DFT results

When Rh6Ru2Cr (space group No. 12) (+1.2% equibiaxial strain in (001)) is calculated with SevenNet-0 (machine-learned potential), the volume is 14.2 Å³/atom.

We ran DFT (r2SCAN) on Rh3V (space group No. 194) and found that its volume is 13.5 Å³/atom. Experiment gives Rh3V (Pm-3m) a volume of 13.66 Å³/atom (diffraction).

When PdInAu2Sb2 (space group No. 160) is calculated with DFT (PBEsol), the volume is 22.6 Å³/atom.

We ran DFT (r2SCAN) on In2Ti2O7 (space group C2/m) (-1% biaxial strain in the (001) plane) and found that its volume is 13.6 Å³/atom.